Computed values

Within r2SCAN, WPtGe₂ (Fm-3m) is found to have a lowest optical phonon at the zone centre (negative if imaginary) of 120.7 cm⁻¹, an electron-phonon coupling constant λ of 0.331 and an electrons' mean free path at 300 K of 12.24 nm.

Within PBEsol, stishovite (SiO₂) (+1% strain applied along the [110] axis) is found to have a lowest optical phonon at the zone centre (negative if imaginary) of 218.1 cm⁻¹, a mean lattice thermal conductivity at 300 K of 71.68 W/(m K), a lattice thermal conductivity across the c axis at 300 K of 54.31 W/(m K), a lattice thermal conductivity along the c axis at 300 K of 106.4 W/(m K) and a mean lattice thermal conductivity at 300 K with a single isotope of each element of 73.05 W/(m K). When unstrained SiO2 (P42/mnm) is measured, the thermal conductivity is 80 W/(m K) (single crystal, 295 K, time-domain thermoreflectance).

HfNiGe (F-43m) ((001) biaxial strain, ε = -1.2%) was studied in PBEsol, where its lowest optical phonon at the zone centre (negative if imaginary) equals 194.7 cm⁻¹, its mean lattice thermal conductivity at 300 K equals 20.70 W/(m K), its lattice thermal conductivity across the c axis at 300 K equals 21.14 W/(m K), its lattice thermal conductivity along the c axis at 300 K equals 19.83 W/(m K) and its mean lattice thermal conductivity at 300 K with a single isotope of each element equals 21.53 W/(m K).

Within PET-OMat-S+D3(BJ) (machine-learned potential), Cu₂InScO₄ (R-3m) is found to have a lowest optical phonon at the zone centre (negative if imaginary) of 39.37 cm⁻¹.

Within PBEsol, zinc-blende CdTe (F-43m) ((111) biaxial strain, ε = +1.5%) is found to have a lowest optical phonon at the zone centre (negative if imaginary) of 137.1 cm⁻¹, a mean lattice thermal conductivity at 300 K of 6.317 W/(m K), a lattice thermal conductivity across the c axis at 300 K of 6.266 W/(m K), a lattice thermal conductivity along the c axis at 300 K of 6.419 W/(m K) and a mean lattice thermal conductivity at 300 K with a single isotope of each element of 6.445 W/(m K). Measurements on unstrained CdTe (F-43m) find a thermal conductivity of 7.5 W/(m K) (300 K) and a thermal conductivity of 0.06 W/(cm K) (298 K, approximate value).

ScAlN₂ (P-4m2) ((001) biaxial strain, ε = -2.4%) was studied in PBEsol, where its lowest optical phonon at the zone centre (negative if imaginary) equals 252.9 cm⁻¹.

Within PBEsol, NaZnAs (P4/nmm) ((001) biaxial strain, ε = -0.75%) is found to have a lowest optical phonon at the zone centre (negative if imaginary) of 64.15 cm⁻¹, a mean lattice thermal conductivity at 300 K of 2.689 W/(m K), a lattice thermal conductivity across the c axis at 300 K of 3.230 W/(m K), a lattice thermal conductivity along the c axis at 300 K of 1.608 W/(m K) and a mean lattice thermal conductivity at 300 K with a single isotope of each element of 2.702 W/(m K).

ScGa₂AlN₄ (P-4m2) was studied in PBEsol, where its lowest optical phonon at the zone centre (negative if imaginary) equals 127.1 cm⁻¹, its mean electronic relative permittivity equals 5.967, its mean lattice thermal conductivity at 300 K equals 59.83 W/(m K), its lattice thermal conductivity across the c axis at 300 K equals 74.63 W/(m K), its lattice thermal conductivity along the c axis at 300 K equals 30.22 W/(m K) and its mean lattice thermal conductivity at 300 K with a single isotope of each element equals 62.69 W/(m K).